Calculated properties

[r2SCAN] Sc2BiO2 (I4/mmm, no. 139): volume per atom = 17 Å^3/atom
[r2SCAN+U+rVV10] Li3Tl3MnCl8 (R-3m): volume per atom = 24 Å^3/atom
[r2SCAN] BiYSrBaO6 (P222, no. 16): volume per atom = 15 Å^3/atom
[PBEsol] BiAl2AsTe4 (P2/m, no. 10): volume per atom = 26 Å^3/atom
[r2SCAN] AlPd6Fe (Cmmm, no. 65): volume per atom = 15 Å^3/atom
[r2SCAN+rVV10] C10H6N2S2 (C2/c, no. 15): volume per atom = 11 Å^3/atom; vs observed: volume = 11.16 Å³/atom (150 K, diffraction)
[r2SCAN+rVV10] C4H16Cd2O15S (C2/c, no. 15): volume per atom = 9 Å^3/atom; vs observed: volume = 10.06 Å³/atom (295 K, diffraction)
[r2SCAN] Pt3RuNb4 (Pmmm, no. 47): volume per atom = 16 Å^3/atom